Simulation summary

r²SCAN run on In₂Pd₆Te (P6̄2m, hexagonal) (remark: metallic, and in good metals electrons carry most of the heat) finished: bulk over shear modulus = 4.30, longitudinal sound speed = 3.97 km/s, transverse sound speed = 1.67 km/s, mean sound speed = 1.89 km/s, Debye temperature = 218 K, minimum lattice thermal conductivity = 0.61 W/(m K)
r²SCAN run on Sn₂PdSrGe (I4mm, tetragonal) (remark: metallic, and in good metals electrons carry most of the heat) finished: bulk over shear modulus = 2.50, longitudinal sound speed = 3.90 km/s, transverse sound speed = 1.99 km/s, mean sound speed = 2.23 km/s, Debye temperature = 229 K, minimum lattice thermal conductivity = 0.52 W/(m K)
r²SCAN run on MgRh6Cu (C2/m) (remark: metallic, and in good metals electrons carry most of the heat) finished: bulk over shear modulus = 2.18, longitudinal sound speed = 5.78 km/s, transverse sound speed = 3.08 km/s, mean sound speed = 3.44 km/s, Debye temperature = 428 K, minimum lattice thermal conductivity = 1.2 W/(m K)
r²SCAN run on Tl₂U₃O₂₀I₄ (P1̄, triclinic) finished: bulk over shear modulus = 1.54, longitudinal sound speed = 2.61 km/s, transverse sound speed = 1.54 km/s, mean sound speed = 1.71 km/s, Debye temperature = 197 K, minimum lattice thermal conductivity = 0.47 W/(m K)
r²SCAN run on Al₂BiS₄ (P4/nnc, tetragonal) finished: bulk over shear modulus = 1.20, longitudinal sound speed = 3.78 km/s, transverse sound speed = 2.37 km/s, mean sound speed = 2.61 km/s, Debye temperature = 267 K, minimum lattice thermal conductivity = 0.56 W/(m K)
r2SCAN+U run on Ni₅Lu₃O₁₂ (Ia3̄d, cubic) finished: bulk over shear modulus = 2.47, longitudinal sound speed = 5.92 km/s, transverse sound speed = 3.03 km/s, mean sound speed = 3.40 km/s, Debye temperature = 455 K, minimum lattice thermal conductivity = 1.3 W/(m K)
r²SCAN run on InRhRuTi (F4̄3m, cubic) (remark: metallic, and in good metals electrons carry most of the heat) finished: bulk over shear modulus = 2.10, longitudinal sound speed = 5.84 km/s, transverse sound speed = 3.15 km/s, mean sound speed = 3.52 km/s, Debye temperature = 421 K, minimum lattice thermal conductivity = 1.1 W/(m K)
r2SCAN+U run on BaTb2NiO5 (Immm) finished: bulk over shear modulus = 1.93, longitudinal sound speed = 5.57 km/s, transverse sound speed = 3.09 km/s, mean sound speed = 3.44 km/s, Debye temperature = 427 K, minimum lattice thermal conductivity = 1.1 W/(m K)
r²SCAN run on CsCl-type LuPd (Pm-3m) (remark: metallic, and in good metals electrons carry most of the heat) finished: bulk over shear modulus = 2.79, longitudinal sound speed = 3.73 km/s, transverse sound speed = 1.84 km/s, mean sound speed = 2.06 km/s, Debye temperature = 226 K, minimum lattice thermal conductivity = 0.56 W/(m K)
r2SCAN+U run on spinel Fe₂CdO₄ finished: bulk over shear modulus = 3.34, longitudinal sound speed = 6.44 km/s, transverse sound speed = 2.98 km/s, mean sound speed = 3.36 km/s, Debye temperature = 438 K, minimum lattice thermal conductivity = 1.3 W/(m K)
r²SCAN run on In₅RhPr (P4/mmm, tetragonal) (remark: metallic, and in good metals electrons carry most of the heat) finished: bulk over shear modulus = 1.77, longitudinal sound speed = 4.02 km/s, transverse sound speed = 2.28 km/s, mean sound speed = 2.54 km/s, Debye temperature = 263 K, minimum lattice thermal conductivity = 0.58 W/(m K)
r2SCAN+rVV10 run on SnAs (I4mm) (remark: metallic, and in good metals electrons carry most of the heat) finished: bulk over shear modulus = 1.69, longitudinal sound speed = 4.07 km/s, transverse sound speed = 2.34 km/s, mean sound speed = 2.60 km/s, Debye temperature = 266 K, minimum lattice thermal conductivity = 0.58 W/(m K) [expt.: SnAs (Fm-3m): Debye temperature = 204 K (single crystal, calorimetric, T^3 term of low-temperature specific heat)]